Calculated properties

Calculations on CaRhIn$_{4}$ (space group Pmma, no. 51) with r2SCAN yield a net magnetic moment of 0.00 μB/atom.
Calculations on dibarium ferrite (space group C2/c, no. 15) with r2SCAN+U yield a net magnetic moment of 0.00 μB/atom.
Calculations on InGeCrF$_{6}$ (space group P3, no. 143) (+1.5% uniaxial strain along [11-20], other dimensions held) with rVV10 yield a net magnetic moment of 0.33 μB/atom.
With r2SCAN+D4, we obtain for zircon-type scandium(III) phosphate (space group I4$_{1}$/amd, no. 141) a net magnetic moment of 0.00 μB/atom.
With r2SCAN, we obtain for Hf$_{2}$VN$_{4}$ (space group Pnma, no. 62) a net magnetic moment of 0.00 μB/atom.
Calculations on Ta$_{4}$CN (space group P2$_{1}$/c, no. 14) with r2SCAN+rVV10 yield a net magnetic moment of 0.00 μB/atom.
With r2SCAN+U, we obtain for chromium orthoniobate (space group Pbcn, no. 60) a net magnetic moment of 0.00 μB/atom.
Calculations on VFeCoGe (space group F$\bar{4}$3m, no. 216) (on the lattice of VFeCoSi) with LDA yield a net magnetic moment of 0.47 μB/atom. When unstrained VFeCoGe (alloy, Im-3m) is measured, the saturation moment per atom is 0.4481 μB (100 K, magnetization isotherm to 3 T).
Calculations on Mn$_{3}$Al (space group Fm$\bar{3}$m, no. 225) with r2SCAN+SOC (remark: not the ground state; doubtful) yield a net magnetic moment of 2.48 μB/atom.
Calculations on Ba2FeIrO6 (space group P-3m1) with r2SCAN yield a net magnetic moment of 0.07 μB/atom.
Calculations on HfVPt2Se8 (space group P2/m) (spins alternating (001) planes) with r2SCAN+D3(BJ) yield a net magnetic moment of 0.00 μB/atom.
With r2SCAN+U, we obtain for NiCoCrO$_{4}$ (space group P4$_{1}$, no. 76) a net magnetic moment of 0.14 μB/atom.
With AM05+U, we obtain for NiZrF$_{6}$ (space group Fm$\bar{3}$m, no. 225) (-0.75% biaxial strain in the (001) plane) a net magnetic moment of 0.25 μB/atom.
Calculations on Ru4IrCo (space group P3m1) (-2.4% uniaxial strain along [11-20], other dimensions held) with BEEF-vdW yield a net magnetic moment of 0.24 μB/atom.
Calculations on Hf$_{2}$VTe$_{4}$ (space group C2/m, no. 12) with r2SCAN+rVV10 yield a net magnetic moment of 0.00 μB/atom.
Calculations on HfVSn2S8 (space group P3m1) (+0.5% biaxial strain in the (0001) plane) with r2SCAN+D3(BJ) yield a net magnetic moment of 0.08 μB/atom.